According to DFT-HSE06, Sr2Ti2As2OF2 in I4/mmm, No. 139 has a maximum absolute site-projected moment within Ti spheres of 0.54 μ_B.
According to DFT-HSE06, langasite-type Ba3Fe3NbSi2O14 has a maximum absolute site-projected moment within Fe spheres of 3.85 μ_B and a maximum absolute site-projected moment within O spheres of 0.15 μ_B. Experimentally, it has an ordered moment of 4.04 μB (for Fe, at 1.5 K, by neutron diffraction, on a powder).
According to DFT-HSE06, Hf3TeBr7 in Cm, No. 8 has a maximum absolute site-projected moment within Hf spheres of 0.38 μ_B.
According to DFT-HSE06, Co2Ti3Nb(PO4)6 in R3, No. 146 has a maximum absolute site-projected moment within Co spheres of 2.63 μ_B, a maximum absolute site-projected moment within Ti spheres of 0.67 μ_B and a maximum absolute site-projected moment within Nb spheres of 0.23 μ_B.